First-principles data

Compound	Space group	Case	lab value	Method	Remark	Result
MgZr4Co2In4	No. 10	-	-	r2SCAN meta-GGA	-	bulk modulus K 90 GPa
inverse spinel magnesium gallate	No. 91	O monovacancy (VO), Wyckoff 8d, x = 0.01, y = 0.26, z = 0.75	-	r2SCAN with HSE06 band edges	further charges may be stable	emission FWHM at 300 K for hole capture in charge state +1 0.74 eV
ordered AgInSe1.5S0.5	No. 7	-	-	HSE06 hybrid DFT	-	V/N 27.4 A^3/atom
Na3Mn2PaTe6	No. 12	-	-	r2SCAN+rVV10	-	V/N 28.9 A^3/atom
marcasite-type OsAs2	-	-	-	BEEF-vdW	-	calculated minimum direct band gap 0.91 eV
Cu5FeSc6O13	P3m1	-	-	r2SCAN+U	-	ρ 4.47 g/cc; energy above the convex hull of competing phases 58 meV per atom
amorphous (Al2O3)0.527(ZnO)0.275(SiO2)0.198	-	-	-	r2SCAN meta-GGA	a learned potential made the glass	static dielectric constant 8.085
SbAs3O6	No. 4	-	-	r2SCAN+rVV10	-	Λ_50 at 300 K (phonon BTE, r2SCAN) 10.6 nm; four-phonon contribution to the total scattering rate of heat-carrying phonons at 300 K (BTE, r2SCAN) 25.7 %
La2Ti2O5Se2	C2/m	-	-	r2SCAN + spin-orbit coupling	The undoped crystal's own electrons and holes change the coefficient by 10 μV/K or more up to 10¹⁸ per cm³ at 900 K, and the second set's often at heavier doping and lower temperature too. Those values hang on the gap, and on giving electrons and holes the same relaxation time. r2SCAN usually makes a gap too narrow. HSE06 gives these bands a gap of 1.50 eV	S_undoped(600 K) with DOS scattering 459 μV/K; S_undoped(900 K) with DOS scattering 332 μV/K
BaSrPbSi3O9	No. 2	-	-	r2SCAN meta-GGA	-	V/N 15.2 A^3/atom
C15H11Br2CuN2O	P-1	-	-	r2SCAN+rVV10 shifted to the HSE06 gap	-	static refractive index n(0) 1.99; optical permittivity ε_opt 3.96; refractive index at 589 nm 2.68; static electronic birefringence 0.541; birefringence at a wavelength of 589 nm 2.089; threshold energy for direct absorption of 1 per micrometer 1.50 eV
Mg3Al2Si3O12	Ia-3d	Al vacancy	-	r2SCAN with HSE06 band edges	-	(−2/−3) charge transition level above the VBM 2.62 eV; (−2/−3) charge transition level below the CBM 4.43 eV
La2ScAl	No. 11	-	-	r2SCAN meta-GGA	-	electronic density of states at the Fermi level N(E_F) 1.11 per eV per atom
SnSi3CGe3	No. 38	-	-	DFT-LDA	-	lowest optical-branch frequency at the BZ center (negative for an imaginary mode) 60.06 1/cm
cubic TaIr3(110) on a C-type Pr2O3(110) substrate	-	-	-	r2SCAN+rVV10	-	minimum interfacial distance 1.91 Å; dipole potential step across the interface 2.36 eV
Mg2Si	Fm-3m	-	shear modulus 47.6 GPa (single crystal, isotropic average of measured single-crystal elastic constants), Young's modulus 120 GPa (antifluorite), Poisson's ratio 0.18, C11 121 GPa (300 K), C12 22 GPa	optB86b-vdW	-	isotropic shear modulus 46.5 GPa; effective isotropic Young modulus Y 109 GPa; isotropic transverse contraction ratio 0.169; elastic constant C11 117 GPa; elastic constant C12 23.3 GPa; elastic constant C13 23.3 GPa
CaCuSn	No. 187	-	-	r2SCAN meta-GGA	-	Fermi-level DOS including spin-orbit effects 0.26 per eV per atom
SrAu2(SO4)4	C2/c	-	-	r2SCAN meta-GGA	-	average Bader volume per Sr atom 16.8 Å3; average Bader volume per Au atom 20.1 Å3; average Bader volume per S atom 3.6 Å3; average Bader volume per O atom 16.1 Å3
BaCa2Mg3	No. 123	-	-	r2SCAN meta-GGA	-	electronic density of states at the Fermi level N(E_F) 0.95 per eV per atom
AuSb2Xe2F12	No. 2	-	-	r2SCAN+rVV10	-	Xe 5p orbital occupancy per atom 5.6; centre of gravity of the occupied Xe 5p states with respect to the top of the valence band -1.62 eV; F 2p orbital occupancy per atom 5.6; centre of gravity of the occupied F 2p states with respect to the top of the valence band -3.21 eV
tin niobate	No. 15	ε_[100] = -3.6%, uniaxial	unstrained SnNb2O6 (C2/c): volume 12.87 Å³/atom (diffraction)	PET-MAD-S 1.6 (machine-learned potential)	-	V/N 12.8 A^3/atom
Mg2SiO4(100) (olivine type)–Pt(111) interface	-	-	-	r2SCAN+rVV10 with HSE06 band edges	-	Schottky barrier Φ_n 4.12 eV
CrTeI	R3m	(01-18) surface	-	r2SCAN+rVV10	may be polar	γ_surf 0.45 J m⁻²
CoRuAl2	No. 123	-	-	r2SCAN meta-GGA	-	Im ε_inter at ħω = 3 eV 10; Im ε_inter at ħω = 5 eV 4.4
La2AlGe3	No. 44	-	-	r2SCAN meta-GGA	-	electronic density of states at the Fermi level N(E_F) 0.40 per eV per atom
LiSr3RuO6	No. 167	-	-	r2SCAN meta-GGA	-	mean onsite force constant of the lithium atoms 32 N/m; mean onsite force constant of the strontium atoms 129 N/m; mean onsite force constant of the ruthenium atoms 572 N/m; mean onsite force constant of the oxygen atoms 160 N/m
RaSi(PO4)2	No. 12	-	-	r2SCAN meta-GGA	-	calculated minimum direct band gap 5.92 eV; calculated E_gap with SO coupling 5.88 eV
Hf2TiAl	No. 51	-	-	r2SCAN meta-GGA	-	Fermi-level DOS including spin-orbit effects 0.56 per eV per atom; cohesive energy including spin-orbit coupling 5.27 eV/atom
RuOs3P8(120) slab	No. 10	-	-	r2SCAN meta-GGA	-	γ_surf 1.74 J m⁻²
NH4HgCl2	No. 8	-	-	r2SCAN+rVV10	-	V/N 17.4 A^3/atom
TlHg2PdBr8	No. 2	-	-	r2SCAN+rVV10 shifted to the HSE06 gap	-	calculated onset–gap separation (E_onset − E_gap) 0.06 eV; threshold energy for direct absorption of 10 per micrometer 0.73 eV; ideal solar cell efficiency for a 0.5 μm thick absorber with direct absorption only 19.6 %
LuSc3O6	No. 206	-	-	PBE0	-	E_form -3.72 eV/atom